When monoclinic K₅RbBr₆ (Cm, no. 8) is calculated with r2SCAN+D4, the average high-frequency dielectric constant is 2.451 and the long-wavelength refractive index n∞ averaged over polarisation directions is 1.566. When orthorhombic AgCu₉ (Cmmm, no. 65) is calculated with HISS, the near-Fermi-level density of states (DOS, window half-width ≈ 0.4 eV) is 0.187 states/eV per atom. We ran r²SCAN on trigonal TlOs(PO₄)₂ (P3̄, no. 147) and found that its distance between the nearest phosphorus and oxygen atoms is 1.48 Å, its distance between the nearest osmium and oxygen atoms is 1.94 Å and its distance between the nearest thallium and oxygen atoms is 3.00 Å. We ran r²SCAN on rhombohedral SrNi₂RuGa₄ (R3̄m, no. 166) and found that its Ni 3d electron count per atom (filled states) is 8.9, its DOS-weighted average of E − EF over occupied Ni 3d states is -1.97 eV, its Ru 4d electron count per atom (filled states) is 7.5, its DOS-weighted average of E − EF over occupied Ru 4d states is -2.56 eV, its Ga 4s electron count per atom (filled states) is 1.2 and its DOS-weighted average of E − EF over occupied Ga 4s states is -6.75 eV. When hole transport in hexagonal BaSnSi₃O₉ (P6̄c2, no. 188) is calculated with r2SCAN + SOC, the thermopower at 900 K for a doping level of 1e+18 cm⁻³ is 792 μV/K, the thermopower at 900 K for a doping level of 1e+19 cm⁻³ is 594 μV/K, the thermopower at 900 K for a doping level of 1e+20 cm⁻³ is 396 μV/K and the thermopower at 900 K for a doping level of 1e+21 cm⁻³ is 197 μV/K. When Ta2CSn (R-3m) is calculated with GGA-PBEsol, the ρλ product along [001] is 8.388 10⁻¹⁶ Ω m². When monoclinic FeRuTe₄ (P2/m, no. 10) (at 300 K) is calculated with r²SCAN, the κL is 18 W m-1 K-1, the kL (no isotope scattering) is 20 W m-1 K-1, the lattice thermal conductivity at a grain size of 100 nm is 9.8 W m-1 K-1, the phonon thermal diffusivity Dph is 10 mm²/s, the CV/V is 1.76 MJ/(m³ K) and the specific-heat-weighted anharmonic phonon linewidth in percent of frequency is 0.34. We ran r2SCAN+rVV10 on neutral Vac_{Te} in tetragonal Ag₃SbTe₄ (I4̄2m, no. 121) (Te-rich) and found that its formation energy is 0.8 eV. When orthorhombic yttrium oxide nitrate (Aem2, no. 39) is calculated with r2SCAN+rVV10, the mean Y Bader volume is 12.6 Å3, the mean N Bader volume is 5.5 Å3 and the mean O Bader volume is 13.4 Å3. When monoclinic Mn₂Pt₄Cu₃ (C2/m, no. 12) is calculated with r²SCAN, the volume scaling exponent of the magnetic moment is 0.42 and the B is 188 GPa. We ran r2SCAN+U on monoclinic nickel(II) metavanadate (C2/c, no. 15) and found that its electron effective mass mn* (density of states) is 10 m_0, its Nc at 300 K is 8.3e+20 per cm³, its energy separation to the next conduction band of the same spin is 0.00 eV, its E_CBM(opposite spin) − E_CBM is 0.01 eV, its effective mass of holes is 6.4 m_0 and its valence band DOS mass is 3.8 m_0. When trigonal Ba₃Se₂Te (P3̄m1, no. 164) is calculated with GGA-PBEsol, the harmonic mean of the directional hole effective masses is 0.474 m_0, the VRH shear modulus G is 20.96 GPa, the VRH-averaged elastic modulus E is 52.98 GPa, the elastic modulus C11 is 63.54 GPa and the elastic modulus C12 is 20.31 GPa. When Vac_{Hg} in orthorhombic BaHgSe₂ (Pmc2₁, no. 26) (site 2b at 0.5 0.14 0.51) is calculated with r2SCAN+rVV10 with HSE06 band edges, the ZPL (e⁻ capture at q = -1) is 0.79 eV, the Franck-Condon shift dFC for capture of an electron by a center of charge -1 is 0.51 eV, the average phonon energy for electron capture in charge state -1 is 14 meV, the lower bound on the HR factor for electron capture at charge -1 is 36.9 and the classical nonradiative multiphonon (NMP) barrier for electron capture in charge state -1 is 0.04 eV. When monoclinic Si₂Te₃S (C2, no. 5) is calculated with LDA (remark: doubtful: it includes the strain energy of another functional's geometry), the E_mix (ref. SiS₂ and SiTe₂, both I4̄2d) is 23.14 meV per atom. We ran r2SCAN+U on monoclinic NiSeO₃·2H₂O (P2₁/c, no. 14) and found that its distance between the nearest hydrogen and oxygen atoms is 0.97 Å, its distance between the nearest selenium and oxygen atoms is 1.70 Å and its distance between the nearest nickel and oxygen atoms is 2.01 Å. When monoclinic disodium tin trioxide (C2/c, no. 15) (at 600 K) is calculated with r²SCAN, the a-axis κph within one 100 nm crystallite is 2.7 W m-1 K-1, the lattice thermal conductivity along the b axis within a single 100 nm grain is 2.8 W m-1 K-1 and the grain-interior phonon thermal conductivity parallel to c at 100 nm grain size is 1.8 W m-1 K-1. We ran r2SCAN+rVV10 on triclinic C₁₂H₁₀Cl₃N₂Sb (P1̄, no. 2) and found that its Vzz(Sb) is -15.6 ×10²¹ V/m², its Sb quadrupolar asymmetry parameter ηQ is 0.38, its absolute value of eQV_zz/h at the antimony nucleus is 205 MHz and its maximum antimony nuclear quadrupole resonance (NQR) frequency is 59.9 MHz. When monoclinic Ca₂Mn₃O₈ (C2/m, no. 12) (at 300 K) is calculated with r2SCAN+U, the a-axis κph within one 100 nm crystallite is 7.3 W m-1 K-1, the lattice thermal conductivity along the b axis within a single 100 nm grain is 11 W m-1 K-1 and the grain-interior phonon thermal conductivity parallel to c at 100 nm grain size is 12 W m-1 K-1. We ran r²SCAN on tetragonal Ba₂Pd₄Zn₃Ga (P4̄m2, no. 115) and found that its plasma frequency is 3.74 eV, its √⟨v_F²⟩ is 4.82 ×10⁵ m/s, its bulk resistivity × electron mean free path is 19.1 ×10⁻¹⁶ Ω m², its minimum plasma frequency is 2.55 eV, its ωp,max is 4.20 eV and its resistivity–mean free path product along the best axis is 15.4 ×10⁻¹⁶ Ω m². We ran r2SCAN+rVV10 on orthorhombic gallium bismide (Cmcm, no. 63) and found that its interband contribution to ε2 at 0.5 eV is 86, its interband contribution to ε2 at 0.75 eV is 59, its interband contribution to ε2 at 1 eV is 38, its interband contribution to ε2 at 1.25 eV is 35, its interband contribution to ε2 at 1.5 eV is 32 and its interband contribution to ε2 at 2 eV is 16. When orthorhombic La₃ScAu₂ (Ibam, no. 72) is calculated with r²SCAN, the unscreened Drude plasma frequency ħω_p is 2.73 eV, the minimum unscreened ħω_p over polarizations is 2.28 eV, the ħω of the lowest plasmon is 10.99 eV, the LSPR quality factor −ε′/ε″ (λ = 633 nm) is 0.26, the fraction of incident sunlight absorbed by an opaque specimen is 41 % and the luminous transmittance of a 10 nm thick film is 26 %. We ran r2SCAN+U on Pb2Mn3(HPO4)2(PO4)2 (P21/c) and found that its elastic constant C11 is 73.2 GPa, its elastic constant C12 is 40.7 GPa, its elastic constant C13 is 44.4 GPa, its elastic constant C22 is 80.7 GPa, its elastic constant C23 is 59.7 GPa and its elastic constant C33 is 138 GPa. When orthorhombic Pt₃Ge₂ (Cmcm, no. 63) is calculated with r²SCAN, the average volume per atom is 16 Å^3/atom. Experiment gives Pt3Ge2 (Pnma) a volume of 15.83 Å³/atom (diffraction). We ran HSE on the (011̄8) rhombohedral stannic selenide surface (R3̄m, no. 166) (top layer Se (out of SnSe₂), then SnSe (out of SnSe₂) and SnSe₂, from the bulk band edges) and found that its surface EA is 5.8 eV. When SnSe2 (P-3m1) is measured, the surface electron affinity is 5.18 eV (n-type). We ran TPSS on tetragonal Ti₄Ag₃Au₅ (I4mm, no. 107) (I4mm order with 60% unlike pairs) (remark: doubtful: it includes the strain energy of another functional's geometry) and found that its formation enthalpy is -0.2 eV/atom. We ran r2SCAN+rVV10 on tetragonal NaCuIn₂Se₄ (I4̄, no. 82) and found that its calculated smallest valence-to-conduction band separation at the same k-point is 0.58 eV. We ran r²SCAN on Sr2Au3Al4Sn (P-4m2) and found that its D(EF) with spin-orbit interaction is 0.38 per eV per atom. When Vac_{Bi} in tetragonal Sr₄Bi₂O (I4/mmm, no. 139) is calculated with r2SCAN+rVV10 with HSE06 band edges (remark: By its imaginary polar vibration the perfect crystal would distort at 0 K, and these numbers are for the undistorted form), the ZPL (e⁻ capture at q = +2) is 0.94 eV, the Franck-Condon shift dFC for capture of an electron by a center of charge +2 is 0.43 eV, the average phonon energy for electron capture in charge state +2 is 21 meV, the lower bound on the HR factor for electron capture at charge +2 is 20.3, the classical nonradiative multiphonon (NMP) barrier for electron capture in charge state +2 is 0.15 eV and the emission peak energy for radiative electron capture in charge state +2 is 0.50 eV. When orthorhombic Tm₃Ru₂Ge₃ (Cmcm, no. 63) is calculated with r²SCAN, the formation enthalpy is -0.9 eV/atom. We ran r²SCAN on rhombohedral K₂Hf(BO₃)₂ (R3̄m, no. 166) and found that its Vzz(K) is 1.72 ×10²¹ V/m², its K quadrupolar asymmetry parameter ηQ is 0.00, its absolute value of eQV_zz/h at the potassium nucleus is 2.50 MHz, its maximum potassium nuclear quadrupole resonance (NQR) frequency is 1.25 MHz, its Vzz(Hf) is 3.59 ×10²¹ V/m² and its Hf quadrupolar asymmetry parameter ηQ is 0.00. When a-HfO₂ covered by largely disordered Sr₃Ag, with 4.5 interfacial O atoms per nm² is calculated with r2SCAN with HSE06 band edges (remark: a learned potential made the glass; doubtful), the Schottky barrier to the valence band is 4.528 eV. We ran LDA on rhombohedral CsRbSn₂O₃ (R3̄m, no. 166) (+3.6% shear strain between [1-100] and [0001]) and found that its harmonic mean of the directional hole effective masses is 0.163 m_0, its energy relative to the unstrained structure is 1.619 meV per atom and its shear stress component is 0.637 GPa.